Simulation summary

## tetragonal Mg3Si2 (space group P4/mbm)
HSE06 results
frequency of the lowest Γ-point optical mode (negative values denote imaginary frequencies): 139.7 1/cm

## tetragonal InGeGaTe3 (space group I4mm), +1% biaxial strain in the (100) plane
PBEsol results
frequency of the lowest Γ-point optical mode (negative values denote imaginary frequencies): -26.22 1/cm

## Sb2AlAs3 (space group P-3m1)
PBEsol results
frequency of the lowest Γ-point optical mode (negative values denote imaginary frequencies): 21.57 1/cm

## Heusler GdPd2In, +2% biaxial strain in the (001) plane
r2SCAN results
frequency of the lowest Γ-point optical mode (negative values denote imaginary frequencies): 63.13 1/cm

## GaAl2Ge (space group R3m)
PBEsol results
frequency of the lowest Γ-point optical mode (negative values denote imaginary frequencies): 135.6 1/cm

## triclinic C10H14O4Pt (space group P-1), at 2 GPa
rVV10 results
frequency of the lowest Γ-point optical mode (negative values denote imaginary frequencies): 43.83 1/cm

## tetragonal PbGe4SeTe4 (space group I4/mmm)
r2SCAN results
frequency of the lowest Γ-point optical mode (negative values denote imaginary frequencies): -110.9 1/cm

## rhombohedral La2SbTe (space group R-3m)
PBEsol results
frequency of the lowest Γ-point optical mode (negative values denote imaginary frequencies): 99.21 1/cm
e-ph resistivity at 300 K (I ∥ ab): 20.90 μΩ cm
c-axis ρe-ph at 300 K: 19.98 μΩ cm
λ: 0.226
electron mean free path at 300 K: 10.24 nm

## trigonal In4Al2P3Sb3 (space group P3m1), +1.6% uniaxial strain along [11-20]
r2SCAN results
frequency of the lowest Γ-point optical mode (negative values denote imaginary frequencies): 27.01 1/cm

## cubic Cu3AsTe4 (space group P-43m), at 0.5 GPa
SevenNet-0 (machine-learned potential) results
frequency of the lowest Γ-point optical mode (negative values denote imaginary frequencies): 29.58 1/cm

## orthorhombic TiWRu2 (space group Cmcm)
PBEsol results
frequency of the lowest Γ-point optical mode (negative values denote imaginary frequencies): 95.23 1/cm

## trigonal ordered CdBeS0.5Se1.5 (space group P3m1)
HSE06 results
frequency of the lowest Γ-point optical mode (negative values denote imaginary frequencies): 29.91 1/cm

## monoclinic KHClI (space group Pm)
HSE06 results
frequency of the lowest Γ-point optical mode (negative values denote imaginary frequencies): 44.85 1/cm

## hexagonal NaCaAt3 (space group P63/mmc), at 1 GPa
r2SCAN results
frequency of the lowest Γ-point optical mode (negative values denote imaginary frequencies): -76.04 1/cm
average ε∞: 3.818
long-wavelength refractive index n∞ averaged over polarisation directions: 1.954

## hexagonal silver fluoride (space group P63/mmc)
PET-OMat-S (machine-learned potential) results
frequency of the lowest Γ-point optical mode (negative values denote imaginary frequencies): 49.29 1/cm

## Ta3MnRu2 (space group P4/mmm)
PBEsol results
frequency of the lowest Γ-point optical mode (negative values denote imaginary frequencies): 65.95 1/cm

## orthorhombic Sr2AgAuCo2Si4 (space group C222)
SevenNet-l3i5 (machine-learned potential) results
frequency of the lowest Γ-point optical mode (negative values denote imaginary frequencies): 45.79 1/cm

## tetragonal In7As5Sb2 (space group I-4m2)
PET-OMat-S (machine-learned potential) results
frequency of the lowest Γ-point optical mode (negative values denote imaginary frequencies): 29.68 1/cm
Tr(κL)/3 at 300 K: 8.085 W/m-K
κL perpendicular to c at 300 K: 9.191 W/m-K
orientation-averaged phonon thermal conductivity at 300 K for isotopically pure material: 8.099 W/m-K

## orthorhombic ordered SrSe0.8Te0.2 (space group Immm), on the lattice of Ba5Se4Te
HSE06 results
frequency of the lowest Γ-point optical mode (negative values denote imaginary frequencies): 39.65 1/cm

## tetragonal BeCdGe2As4 (space group I-4), -1% uniaxial strain along [001]
PBEsol results
frequency of the lowest Γ-point optical mode (negative values denote imaginary frequencies): 62.86 1/cm

## alpha-PbO2-type GeO2 (space group Pbcn), +0.75% biaxial strain in the (001) plane
PBEsol results
frequency of the lowest Γ-point optical mode (negative values denote imaginary frequencies): 185.7 1/cm
average ε∞: 4.641
long-wavelength refractive index n∞ averaged over polarisation directions: 2.154
measured: unstrained GeO2 (P42/mnm): electronic permittivity = 4.1 (in the basal plane); unstrained GeO2 (amorphous): refractive index = 1.6 (glass)

## monoclinic ordered Hg0.25Zn0.75S0.5Se0.5 (space group Pm), +1% uniaxial strain along [100]
PBEsol results
frequency of the lowest Γ-point optical mode (negative values denote imaginary frequencies): 32.00 1/cm

## Ta3Nb5Au2 (space group Amm2)
PET-MAD-S 1.6 (machine-learned potential) results
frequency of the lowest Γ-point optical mode (negative values denote imaginary frequencies): 25.39 1/cm

## cubic MgScPtAu (space group F-43m)
HISS results
frequency of the lowest Γ-point optical mode (negative values denote imaginary frequencies): 63.01 1/cm

## tetragonal LaIrGa5 (space group P4/mmm), on the lattice of LaCoGa5
HSE03 results
frequency of the lowest Γ-point optical mode (negative values denote imaginary frequencies): 80.32 1/cm

## rhombohedral CIN (space group R3m)
vdW-DF2 results
frequency of the lowest Γ-point optical mode (negative values denote imaginary frequencies): 133.1 1/cm

## tetragonal MgAg2GeSe4 (space group I-4)
PET-MAD-S 1.6 (machine-learned potential) results
frequency of the lowest Γ-point optical mode (negative values denote imaginary frequencies): 22.11 1/cm
Tr(κL)/3 at 300 K: 0.590 W/m-K
κL perpendicular to c at 300 K: 0.605 W/m-K
c-axis lattice thermal conductivity at 300 K: 0.559 W/m-K
orientation-averaged phonon thermal conductivity at 300 K for isotopically pure material: 0.594 W/m-K

## Ni3Al (space group I4/mmm)
PBEsol results
frequency of the lowest Γ-point optical mode (negative values denote imaginary frequencies): 201.1 1/cm

## NiAg2Si (space group I4/mmm)
MACE-MPA-0 (machine-learned potential) results
frequency of the lowest Γ-point optical mode (negative values denote imaginary frequencies): -97.15 1/cm

## rhombohedral Zr2VIn3 (space group R-3m)
PET-OMat-S (machine-learned potential) results
frequency of the lowest Γ-point optical mode (negative values denote imaginary frequencies): 30.05 1/cm

## TlInS (space group Cmcm), on the lattice of KInS
r2SCAN results
frequency of the lowest Γ-point optical mode (negative values denote imaginary frequencies): 15.88 1/cm

## Ir2CoPt (space group P4mm)
PBEsol results
frequency of the lowest Γ-point optical mode (negative values denote imaginary frequencies): 95.41 1/cm